As measured, Al3Sc (Pm-3m) has a formation enthalpy of -174 kJ/mol (L12 ordered cubic, 300 K). According to GGA-PBEsol, L12 Al3Sc (Pm-3m) has a formation enthalpy of -0.48 eV/atom.
According to r2SCAN+D4, triclinic Hg9O6Br2 (P-1) has a D_calc of 10.31 g/cm^3 and a ΔE vs. competing phases of 78 meV atom⁻¹.
At the r²SCAN level, cubic ScLiRb2Cl6 (Fm-3m) shows a net magnetization of 0.00 μ_B/atom.
According to PET-OMAD-S (machine-learned potential), tetragonal Rb2ICl (P4/mmm) has an energy of mixing ΔE_mix (reference states: RbCl and RbI, both in space group Fm-3m) of 44.09 meV atom⁻¹.
According to HSE, orthorhombic PtGeSe (Pca21) has a calculated smallest valence-to-conduction band separation at the same k-point of 1.48 eV.
According to GGA-PBE, orthorhombic CrClF (Pmmn) has a volume per atom of 23.3 Å^3/atom.
According to GGA-PBE, NaMgAs (P4/nmm) (remark: doubtful) has a low-frequency dielectric constant of 18.7.
According to r2SCAN+U, monoclinic NiAgF3 (C2/m) has a D_calc of 5.83 g/cm^3 and a ΔE vs. competing phases of 18 meV atom⁻¹.
According to r²SCAN, tetragonal Be2Os2U (I4/mmm) has a D_calc of 14.52 g/cm^3, a ΔE vs. competing phases of 132 meV atom⁻¹, a cohesive energy (E_coh) of 6.01 eV/atom and a density of states at the Fermi level of 0.80 per eV per atom.
At the PET-OMAD-S (machine-learned potential) level, rhombohedral AlBNAs (R3m) shows a C44 of 65.27 GPa, a Poisson's ratio (Voigt–Reuss–Hill average) of 0.249, an isotropic aggregate VP of 7.882 km s⁻¹, a vt (polycrystal) of 4.554 km s⁻¹ and a θD^el of 651.0 K.
At the r2SCAN+rVV10 level, hexagonal SnIrZr (P-62m) shows a formation enthalpy of -0.83 eV/atom.
According to r²SCAN, hexagonal AlMg6ScB4 (P-6m2) has a volume per atom of 15.6 Å^3/atom.
At the r2SCAN+rVV10 level, tetragonal LaRbTe4 (P4/nbm) shows a −ΔE_rxn for O2 uptake of 6.97 eV per molecule and a first-step gravimetric O2 capacity of 1.3 %.
According to r2SCAN+U+rVV10, triclinic Mn2BiNa3O6 (P-1) has a D_calc of 5.51 g/cm^3 and a ΔE vs. competing phases of 87 meV atom⁻¹.
According to r2SCAN+U+rVV10, monoclinic CrNaPO4 (C2/c) has a ΔE vs. competing phases of 38 meV atom⁻¹.
According to DFT-LDA, B2 AlRh (-0.5% uniaxial strain along [111]) has an in-plane ρ0 × λ (⊥ c) of 16.56 10⁻¹⁶ Ω m², a (ρλ)_c of 16.91 10⁻¹⁶ Ω m², a total energy per atom referenced to zero strain of 0.358 meV atom⁻¹ and a σ_uniaxial (tensile > 0) of -1.597 GPa.
According to r2SCAN, of the electrons alone, at long wavelengths, Ga2GeS (I-42d) has a real part of the refractive index of 3.339 and a n_max − n_min of 0.157.
According to r²SCAN, orthorhombic Ba3PBr3 (Cmmm) has a net magnetization of 0.00 μ_B/atom.
In the lab, MgP4 (P21/c) shows a density of 2.56 g/cm³ (CdP4 type, powder, directly measured density). At the LAK level, monoclinic MgP4 (P21/c) shows a D_calc of 2.46 g/cm^3 and a ΔE vs. competing phases of -90 meV atom⁻¹.
According to GGA-PBEsol, cubic Ag3Ba4 (I-43d) has a fully quasi-harmonic average linear thermal expansivity at 300 K using the PBEsol functional of 26.8 ppm/K and a PBEsol thermal expansion mode cancellation ratio −α_neg/α_pos at 300 K of 0.0 %.
According to DD-RSH-CAM with spin-orbit coupling, trigonal Ge2PoO6 (P-31m) has a calculated band gap Eg of 3.20 eV.
In experiments on CuAgS (Cmcm), the density is 6.194 g/cm³ (stromeyerite, X-ray density). In experiments on CuAgS (room-temperature orthorhombic (beta), Cmc21), the band gap is 0.9 eV (optical diffuse reflectance). At the HSE level, orthorhombic CuAgS (Cmcm) shows a calculated smallest valence-to-conduction band separation at the same k-point of 1.21 eV, a D_calc of 5.86 g/cm^3 and a ΔE vs. competing phases of -7 meV atom⁻¹.
In experiments on TiN (Fm-3m), the volume is 9.51 Å³/atom (diffraction). At the SevenNet-l3i5 (machine-learned potential) level, δ-TiN shows a volume per atom of 9.6 Å^3/atom.
Experimentally, BN (hexagonal (h-BN), P63/mmc) has a smallest direct gap of 6.45 eV (film, doped, 300 K, photocurrent excitation spectroscopy). At the HSE level, w-BN (P63mc) shows a calculated Eg^dir of 9.905 eV.
According to HSE, calcite-type InBO3 (R-3c) has a calculated smallest valence-to-conduction band separation at the same k-point of 5.19 eV.
According to PBE+D3(BJ), NbW2S3Se3 (Cm) has a calculated band gap Eg of 0.00 eV.
At the r²SCAN level, orthorhombic ReO2F (Imma) (wavelength: 633, thickness: 10) shows a smallest eigenvalue of the plasma frequency tensor of 3.49 eV, a transparency bandwidth above the lowest plasmon energy of 0.46 eV, a power reflection coefficient at 633 nm of 66 %, a plasmonic figure of merit −ε′/ε″ at 633 nm of 1.46, a CIELAB lightness of 85 and a CIELAB a* of -3.
According to r²SCAN, La2Hf2Ta2N5 (R3m) has a volume per atom of 13.9 Å^3/atom.
At the r²SCAN level, tetragonal FeV7Ti2 (P4/mmm) shows a volume per atom of 13.8 Å^3/atom.
At the HSE level, HgZn(SCN)4 (I-4) shows a calculated smallest valence-to-conduction band separation at the same k-point of 3.94 eV.
According to r2SCAN+rVV10, CuMg2SbS4 (R3m) (remark: without LO-TO splitting) has a highest phonon wavenumber at q = 0 (without LO–TO splitting) of 357 cm^-1.
At the r2SCAN+rVV10 level, monoclinic Ti3Na2O7 (P21/m) shows a G of 47 GPa and a Young's modulus of 124 GPa.